PbNp2Br8 (lead neptunium bromide) in C2/m, No. 12 by r²SCAN+rVV10 -> magnetic moment 0.73 μB per atom
Hf2Se (hafnium selenide) in P6_3/mmc, No. 194 by r²SCAN -> magnetic moment 0.00 μB per atom
InO (indium oxide) in Pm-3m, No. 221 by r²SCAN -> magnetic moment 0.00 μB per atom
β-MnB, (010) in-plane biaxial strain of +1.5%, no out-of-plane cell relaxation by LDA -> magnetic moment 0.89 μB per atom; vs expt.: unstrained MnB (Pnma): saturation moment per atom = 0.96 μB (extrapolated to 0 K)
Fe3Ge (iron germanide) in Fm-3m, No. 225 by WC -> magnetic moment 1.29 μB per atom; vs expt.: saturation moment per atom = 1.323 μB (saturation magnetisation)
intermetallic BaSr12Ag6 in Im-3, No. 204 by r²SCAN -> magnetic moment 0.00 μB per atom
LiGaGeSi4As2 in P3m1 by r²SCAN+rVV10 -> magnetic moment 0.00 μB per atom
CoNiZnO4 (cobalt nickel zinc oxide) in Imma, No. 74, pressurized to 5 GPa by HSE -> magnetic moment 0.14 μB per atom
Tl2InCrBr6 in P21/c by r²SCAN+U+rVV10 -> magnetic moment 0.00 μB per atom
SrTcF6 (strontium technetium fluoride) in R-3, No. 148 by r²SCAN -> magnetic moment 0.38 μB per atom
Rb4CuPdS4 (rubidium copper palladium sulfide) in C2/m, No. 12 by r²SCAN+rVV10 (remark: the magnetic order is undecided) -> magnetic moment 0.10 μB per atom
Co2PdRhSe6 (cobalt palladium rhodium selenide) in R3, No. 146 by r²SCAN -> magnetic moment 0.11 μB per atom
intermetallic PtBe4Al in F-43m, No. 216 by MS2 -> magnetic moment 0.00 μB per atom
BaFeNiAs2 (barium iron nickel arsenide) in I-4m2, No. 119 by r²SCAN -> magnetic moment 0.00 μB per atom
intermetallic VPdAu in I4mm, No. 107 by r²SCAN -> magnetic moment 0.00 μB per atom
Fe12(BO3)(CO3)11 in P1 by r²SCAN+U -> magnetic moment 0.02 μB per atom